DFT results

| Formula | Symmetry | Case | experiment | Theory | Theoretical VBM–CBM gap [eV] |
|---|---|---|---|---|---|
| Au3InSr4N4 | I4mm | - | - | HSE06 | 0.00 |
| Sn3Ir4ScSr2 | P-4m2 | - | - | r2SCAN | 0.00 |
| Sb2OTe2 | C2/m | - | - | HSE06 | 0.41 |
| Al4GaP2As3 | R3m | - | - | HSE06 | 1.95 |
| Ni5GaB | P4/mmm | - | - | r2SCAN | 0.00 |
| Li2TlAg3Br6 | C2/m | - | - | HSE06 | 3.19 |
| NbVCo2 | P4/mmm | - | - | r2SCAN | 0.00 |
| Na2Ru3O8 | C2/m | - | - | HSE06 | 1.53 |
| Co2PdTe6 | P-31m | - | - | HSE06 | 0.00 |
| PtSn4 | Ccce | +1.5% shear strain between [010] and [001] | unstrained PtSn4 (orthorhombic PtSn4 type, Ccce): band gap = 0 eV (metallic, no gap) | PBEsol | 0.00 |
| CrMgP2O7 | P-1 | - | - | HSE06 | 4.31 |
| Ru6ZrSc5(001) slab | Immm | 6.7 Å slab | - | HISS | 0.00 |
| MoNiB | P4/nbm | - | - | HSE06 | 0.00 |
| ReBa2RbN4 | Pmn2_1 | - | - | r2SCAN | 2.50 |
| CuThSb | P-6m2 | - | - | HSE06 | 0.00 |
| ThCu2Na2Se4 | C2/m | - | - | HSE06 | 1.50 |
| CuBa2Sb | Fm-3m | - | - | HSE06 | 0.61 |
| BiNiSr2N | P4/mmm | - | - | r2SCAN | 0.00 |
| Eu2BN2Cl | R-3m | - | - | HSE06 | 1.68 |
| Nb2CrZrC4 | C2/m | - | - | PBEsol+DMFT | 0.00 |
| ScSr2 | R-3m | - | - | HISS | 0.00 |
| C5H5Br2N | Pca2_1 | under 1.5 GPa | - | HSE06+D3(BJ) | 3.54 |
| ZnCdMg2TeSe3 | Pmm2 | - | - | evGW0@r2SCAN | 2.85 |
| Cs3Ag2MnBr9 | P-3m1 | - | - | HSE06 | 0.00 |